Computed values

formula & symmetry & case & method & remark & result & measured \\
\hline
Cs$_4$BaI$_6$ & #139 & - & r2SCAN+rVV10 & - & ε$_s$ 8.2 & - \\
Na3(SeO4)F & P-43m & - & r2SCAN & - & ε$_s$ 6.7 & - \\
PbGeTe$_2$ & #8 & - & r2SCAN+rVV10 & - & magnetic moment 0.00 μ_B/atom & - \\
YbNi & #221 & - & r2SCAN+rVV10 & - & calculated E$_g$ 0.00 eV & - \\
K$_2$MgSiS$_4$ & #4 & - & HSE06 & - & calculated E$_g$ (direct) 4.73 eV & - \\
K$_3$TlAl$_4$Te$_8$ & #9 & - & HSE06 & - & calculated E$_g$ (direct) 2.59 eV; calculated band-gap energy (incl. SOC) 2.49 eV & - \\
Sc$_2$PC$_2$ & #139 & - & PET-OMAD-S (machine-learned potential) & - & wavenumber of the lowest-lying optical phonon at the Brillouin zone centre (negative if imaginary) -296.4 cm-1 & - \\
L10 PtZn & - & - & PBEsol & - & bulk modulus K 204 GPa & - \\
hexagonal Li$_3$P & - & - & PBEsol & without LO-TO splitting & top zone-centre optical mode 492 cm-1 & - \\
La$_4$Rh$_3$ & #220 & - & r2SCAN & - & formation energy per atom -0.74 eV/atom & - \\
Ca$_2$Cd$_2$N & #164 & - & PBE & - & magnetic moment 0.00 μ_B/atom & - \\
Sr2ZnGe2OSe6 & P-421m & - & r2SCAN & - & magnetic moment 0.00 μ_B/atom & - \\
Li$_4$BeN$_2$ & #71 & - & r2SCAN & - & bulk modulus K 55 GPa & - \\
CuAlS2 & P3m1 & - & r2SCAN+rVV10 & - & ρ 3.95 g/cm3; cohesive energy E$_c$ 4.35 eV/atom & CuAlS2 (I-42d): density 3.45 g/cm³ \\
ordered Ga$_{0.75}$Al$_{0.25}$N & #215 & -1% isotropic strain within the (001) plane & PBE0@PBE & - & calculated smallest direct gap 4.362 eV & Ga0.75Al0.25N (alloy, P63mc): band gap 3.95 eV (film, 106 nm, 300 K, spectroscopic ellipsometry) \\
sphalerite ZnTe & - & at p = 0.5 GPa & PBE & - & calculated E$_g$ 1.43 eV & ZnTe (F-43m) at ambient pressure: band gap 2.3 eV (bulk) \\
Heusler TiCu$_2$In & #225 & - & PBEsol & without LO-TO splitting & top zone-centre optical mode 221 cm-1 & - \\
Fe$_2$MoO$_6$ & #139 & - & PBE & - & magnetic moment 0.00 μ_B/atom & - \\
Sn4TeSe3 & Pm & - & r2SCAN & - & DOS effective mass of electrons m$_{de}$ 0.98 m_e; lightest principal electron mass 0.11 m_e; m*$_e$ along the heaviest axis 0.41 m_e; interband spacing to the next-higher band at the electron band edge 0.64 eV; m*$_{DOS}$,h 0.99 m_e; effective hole mass m$_h$* along the direction of smallest mass 0.16 m_e & - \\
CsK3Br4 & Im-3m & S substituting for Br, 1 in 16 & LDA & doubtful: it includes the strain energy of another functional's geometry & ΔE$_{sub}$ 3.25 eV & - \\
trigonal K$_{1.5}$Na$_{0.5}$CrO$_4$ & - & +2% [0001] uniaxial strain & LDA & doubtful & electron band mass 4.72 m_e & - \\
ordered LiBr$_{0.75}$Cl$_{0.25}$ & #221 & - & HSE06@PBE & - & calculated E$_g$ 6.60 eV & - \\
KPt2B2 & Cmcm & - & r2SCAN & - & ρ 7.43 g/cm3; formation energy ΔE$_{cp}$ relative to the most competing phases -109 meV/atom; cohesive energy E$_c$ 5.36 eV/atom; DOS at the Fermi level 0.18 per eV per atom & - \\
BaPdPbBi & #63 & - & r2SCAN+rVV10 & - & formation energy per atom -0.70 eV/atom & - \\